Calculated properties

Crystal & Symmetry & System & measured & Method & Result \\
\hline
zinc-blende InP & F-43m & - & linear thermal expansion coefficient 4.5 10⁻⁶/K (cubic), Grüneisen parameter 0.6 (high-temperature value, thermal expansion), heat capacity 45.4 J/(mol K) (298 K), standard entropy 59.8 J/(mol K) (298 K) & PBEsol & coefficient of linear expansion at 300 K averaged over the three principal axes 4.455 ×10⁻⁶ K⁻¹; average Grüneisen parameter at 300 K 0.605; isobaric heat capacity at 300 K 45.32 J/(mol K); absolute entropy at 298.15 K 64.54 J/(mol K) \\
B2 cobalt aluminide (CoAl) & - & - & standard entropy 54.4 J/(mol K) (cubic, 298 K) & PBEsol & coefficient of linear expansion at 300 K averaged over the three principal axes 9.143 ×10⁻⁶ K⁻¹; average Grüneisen parameter at 300 K 1.672; isobaric heat capacity at 300 K 43.86 J/(mol K); absolute entropy at 298.15 K 42.08 J/(mol K) \\
zinc-blende BP & F-43m & at 5 GPa & BP (F-43m) at ambient pressure: heat capacity 29.6 J/(mol K) (300 K); BP (cubic, F-43m) at ambient pressure: standard entropy 6.4 cal/(mol K) (298 K); BP (zinc blende, F-43m) at ambient pressure: linear thermal expansion coefficient 3.2 10⁻⁶/K (300 K, single-crystal XRD plus neutron powder diffraction) & PET-OMAD-S (machine-learned potential) & coefficient of linear expansion at 300 K averaged over the three principal axes 2.486 ×10⁻⁶ K⁻¹; average Grüneisen parameter at 300 K 0.611; isobaric heat capacity at 300 K 29.50 J/(mol K); absolute entropy at 298.15 K 20.98 J/(mol K) \\
B$_{2}$PN & Cm, monoclinic & - & - & PET-OMAD-S (machine-learned potential) & coefficient of linear expansion at 300 K averaged over the three principal axes 3.855 ×10⁻⁶ K⁻¹; average Grüneisen parameter at 300 K 1.007; isobaric heat capacity at 300 K 52.80 J/(mol K); absolute entropy at 298.15 K 32.040 J/(mol K) \\
AlB2-type ScB2 & P6/mmm & - & linear thermal expansion coefficient 7.1 10⁻⁶/K (293 to 873 K, average over directions) & PBEsol & coefficient of linear expansion at 300 K averaged over the three principal axes 5.657 ×10⁻⁶ K⁻¹; average Grüneisen parameter at 300 K 1.242; isobaric heat capacity at 300 K 48.81 J/(mol K); absolute entropy at 298.15 K 33.12 J/(mol K) \\
WC-type molybdenum phosphide (MoP) & - & - & - & PBEsol & coefficient of linear expansion at 300 K averaged over the three principal axes 5.167 ×10⁻⁶ K⁻¹; linear thermal expansion coefficient perpendicular to the c axis at 300 K 5.275 ×10⁻⁶ K⁻¹; linear expansion coefficient α$_{∥c}$ at 300 K 4.953 ×10⁻⁶ K⁻¹; average Grüneisen parameter at 300 K 1.454; isobaric heat capacity at 300 K 42.72 J/(mol K); absolute entropy at 298.15 K 40.98 J/(mol K) \\
zinc-blende InAs & F-43m & at 4.5 GPa & InAs (F-43m) at ambient pressure: Grüneisen parameter 0.54 (298 K), heat capacity 47.8 J/(mol K) (single crystal, 298 K), standard entropy 75.7 J/(mol K) (single crystal, 298 K); InAs (cubic, F-43m) at ambient pressure: linear thermal expansion coefficient 4.4 10⁻⁶/K & PBE & coefficient of linear expansion at 300 K averaged over the three principal axes 2.279 ×10⁻⁶ K⁻¹; average Grüneisen parameter at 300 K 0.330; isobaric heat capacity at 300 K 47.34 J/(mol K); absolute entropy at 298.15 K 77.96 J/(mol K) \\
La2PSe & P4/mmm & - & - & PET-OMAD-S (machine-learned potential) & coefficient of linear expansion at 300 K averaged over the three principal axes 15.56 ×10⁻⁶ K⁻¹; average Grüneisen parameter at 300 K 2.148; isobaric heat capacity at 300 K 98.96 J/(mol K); absolute entropy at 298.15 K 155.12 J/(mol K) \\
ilmenite-type magnesium metagermanate (MgGeO3) & - & - & linear thermal expansion coefficient 7.77 10⁻⁶/K (333 K, X-ray powder diffraction), linear thermal expansion coefficient 6.84 10⁻⁶/K (in the basal plane, 315 K, X-ray powder diffraction); MgGeO3 (phase not stated): standard entropy 70.5 J/(mol K) (298 K) & PET-OMAD-S (machine-learned potential) & coefficient of linear expansion at 300 K averaged over the three principal axes 7.323 ×10⁻⁶ K⁻¹; linear thermal expansion coefficient perpendicular to the c axis at 300 K 7.522 ×10⁻⁶ K⁻¹; linear expansion coefficient α$_{∥c}$ at 300 K 6.927 ×10⁻⁶ K⁻¹; average Grüneisen parameter at 300 K 1.231; isobaric heat capacity at 300 K 90.75 J/(mol K); absolute entropy at 298.15 K 72.25 J/(mol K) \\
ZrTa3C4 & Pm-3m & - & - & PBEsol & coefficient of linear expansion at 300 K averaged over the three principal axes 5.260 ×10⁻⁶ K⁻¹; average Grüneisen parameter at 300 K 1.847; isobaric heat capacity at 300 K 149.36 J/(mol K); absolute entropy at 298.15 K 152.72 J/(mol K) \\
rocksalt potassium bromide (KBr) & - & - & linear thermal expansion coefficient 43 10⁻⁶/K (293 to 333 K), Grüneisen parameter 1.49 (high-temperature limit, thermal expansion data), heat capacity 52.3 J/(mol K) (298 K), standard entropy 22.93 cal/(mol K) (NaCl type, 298 K) & PBEsol & coefficient of linear expansion at 300 K averaged over the three principal axes 40.24 ×10⁻⁶ K⁻¹; average Grüneisen parameter at 300 K 1.616; isobaric heat capacity at 300 K 51.92 J/(mol K); absolute entropy at 298.15 K 96.42 J/(mol K) \\
K2HCl & P4/mmm & - & - & LDA & coefficient of linear expansion at 300 K averaged over the three principal axes 31.44 ×10⁻⁶ K⁻¹; average Grüneisen parameter at 300 K 1.419; isobaric heat capacity at 300 K 92.32 J/(mol K); absolute entropy at 298.15 K 135.28 J/(mol K) \\
AlB2-type zirconium diboride (ZrB2) & - & - & linear thermal expansion coefficient 6.8 10⁻⁶/K (coating material), heat capacity 48.2 J/(mol K) (C32, 298 K), standard entropy 35.9 J/(mol K) (298 K) & PET-OMAD-S (machine-learned potential) & coefficient of linear expansion at 300 K averaged over the three principal axes 6.019 ×10⁻⁶ K⁻¹; average Grüneisen parameter at 300 K 1.452; isobaric heat capacity at 300 K 50.25 J/(mol K); absolute entropy at 298.15 K 38.25 J/(mol K) \\
ordered ZnTe$_{0.75}$Se$_{0.25}$ & P-43m, cubic & - & - & PBEsol & coefficient of linear expansion at 300 K averaged over the three principal axes 8.182 ×10⁻⁶ K⁻¹; average Grüneisen parameter at 300 K 0.876; isobaric heat capacity at 300 K 48.22 J/(mol K); absolute entropy at 298.15 K 79.76 J/(mol K); extraordinary minus ordinary refractive index 0.000 \\
Al$_{8}$OsRu$_{3}$ & Immm, orthorhombic & - & - & PET-OMAD-S (machine-learned potential) & coefficient of linear expansion at 300 K averaged over the three principal axes 8.675 ×10⁻⁶ K⁻¹; average Grüneisen parameter at 300 K 1.697; isobaric heat capacity at 300 K 263.4 J/(mol K); absolute entropy at 298.15 K 274.9 J/(mol K) \\
AgIr3 & Pm-3m & - & - & PET-OMAD-S (machine-learned potential) & coefficient of linear expansion at 300 K averaged over the three principal axes 9.421 ×10⁻⁶ K⁻¹; average Grüneisen parameter at 300 K 2.822; isobaric heat capacity at 300 K 98.64 J/(mol K); absolute entropy at 298.15 K 157.64 J/(mol K) \\